Calculated properties

* K7ZrP4 in Pmn21: r2SCAN+rVV10 mean Bader charge (K) 0.74 e, mean Bader charge (Zr) 1.72 e, mean Bader charge (P) -1.73 e
* magnesium carbodiimide in P63/mmc: DFT-r2SCAN electronic permittivity 3.21, ionic permittivity 4.85, refractive index 1.79, birefringence 0.506, reflectance below the gap 0.080, electronic polarisability 4.40 Å³ per formula unit
* Li2TcBr6 in R-3: r2SCAN+rVV10 net moment 0.00 μB per atom
* PdCrO4 in Cmmm: DFT-r2SCAN net moment 0.00 μB per atom
* HfCu2Zn3 in P63/mmc: DFT-r2SCAN states at the Fermi level per eV per atom of its element (Hf 5d) 1.09, states at the Fermi level per eV per atom of its element (Cu 3d) 0.080, states at the Fermi level per eV per atom of its element (Zn 3d) 0.010
* Hf2Sn2PtS10 in P-3m1: rVV10 lowest optical phonon at the zone centre (negative if imaginary) 15.09 cm⁻¹
* Rb2CaEuBi2 in P-4m2: r2SCAN+rVV10 mean Bader charge (Rb) 0.73 e, mean Bader charge (Ca) 1.35 e, mean Bader charge (Eu) 1.17 e, mean Bader charge (Bi) -1.99 e
* La5Pt4 in C2/m, (001)-oriented surface: RPBE adsorption energy of C by RPBE 3.232 eV, adsorption energy of CH3 by RPBE 0.44 eV, adsorption energy of C less that of CH3 by RPBE 2.80 eV
* C18H18Eu2N2O22 in P-1: r2SCAN+rVV10 elastic constant (C24) -11.8 GPa, elastic constant (C25) -0.8 GPa, elastic constant (C26) 0.6 GPa, elastic constant (C34) -13.8 GPa, elastic constant (C35) -20.3 GPa, elastic constant (C36) 2.9 GPa
* a-HfO2/largely disordered Zr3Ni interface, with 2 interfacial O atoms per nm²: r2SCAN with HSE06 band edges (remark: a learned potential made the glass; doubtful) hole barrier 4.501 eV
* La2NiRh2 in Immm: DFT-r2SCAN bulk modulus 100 GPa
* LaMgCoAl2 in P4/mmm: DFT-r2SCAN interband ε2 (0.5 eV) 26, interband ε2 (0.75 eV) 24, interband ε2 (1 eV) 23, interband ε2 (1.25 eV) 21, interband ε2 (1.5 eV) 19, interband ε2 (2 eV) 20
* Na2Al2SSe3 in C2, Sb substituting for S, 1 in 6: PBEsol+SOC net spin moment of the cell 0.952 μB, largest spin moment on one atom 0.271 μB, largest orbital moment on one atom, in size 0.029 μB
* K4LaPu3O12 in C2/m: r2SCAN+U energy above hull 44 meV/atom, density 6.29 g/cm³
* Y3Rh9Sn3P2 in P-62m: DFT-r2SCAN interband ε2 (3 eV) 14, interband ε2 (5 eV) 9.4
* YZnNiSn2 in I-4m2: DFT-HSE06 volume 20.5 Å³ per atom
* KIBr2 in R-3m: PET-OMat-S (machine-learned potential) lowest optical phonon at the zone centre (negative if imaginary) 43.86 cm⁻¹
* SrCa2YPt in P4/mmm: DFT-r2SCAN reflectance (450 nm) 55 %, reflectance (550 nm) 59 %, reflectance (633 nm) 58 %, reflectance (650 nm) 57 %
* K2Ga2O(BO3)2 in P321: DFT-r2SCAN energy above hull 0.0 meV/atom, cohesive energy 5.38 eV/atom, density 3.16 g/cm³
* Sc2W3Ge4 in P21/c: DFT-r2SCAN states at the Fermi level 0.34 per eV per atom
* Sc2RhGe3 in Cm: DFT-r2SCAN energy of formation -0.72 eV per atom
* Ca3Ga3TaSi2O14 in P321: a hybrid's calculation of manganese's light (HSE06 ΔSCF on r2SCAN+U's structure, scaled to measurement) energy of Mn²⁺'s emission 2.137 eV
* CrAl4 in I4/m: DFT-r2SCAN resistivity times mean free path along worst axis 16.5 ×10⁻¹⁶ Ω m²
* ScZr3Cu4 in P4/mmm: DFT-r2SCAN volume 17.2 Å³ per atom
* Au2Tl2I3Br5 in P1, +3% (001) biaxial strain, out-of-plane dimension fixed: rVV10 lowest optical phonon at the zone centre (negative if imaginary) 21.10 cm⁻¹
* NaMgAs in P4/nmm: DFT-r2SCAN electron Frohlich coupling 0.858, electron polaron binding 20 meV, electron polaron mass 0.19 m_e, hole Frohlich coupling 2.01, hole polaron binding 48 meV, hole polaron mass 0.92 m_e
* NbFe3Ni12 in P4/mmm: DFT-r2SCAN shear modulus 104 GPa, Young's modulus 269 GPa
* Ba3EuTi4O10 in I4/mmm: DFT-r2SCAN volume 14.1 Å³ per atom
* PuPt2Si2 in P4/nmm, under biaxial strain of +1% in the (001) plane: vdW-DF2 (remark: not the ground state) density of states within about 0.2 eV of the Fermi level 1.529 states/eV per atom, spin polarisation near the Fermi level 69.26 %, largest spin moment on one atom 5.081 μB
* LaMg2Ga in Cmcm: DFT-r2SCAN elastic constant (C44) 22.7 GPa, elastic constant (C55) 55.2 GPa, elastic constant (C66) 37.8 GPa
* KCaCoH6 in F-43m: DFT-r2SCAN lowest optical phonon at the zone centre (negative if imaginary) 148.3 cm⁻¹, mean electronic relative permittivity 3.486, long-wavelength refractive index (mean over directions) 1.867, birefringence (extraordinary less ordinary index) 0.000
* α-zinc pyrovanadate: r2SCAN, of the electrons alone, at long wavelengths birefringence 0.058, refractive index 2.037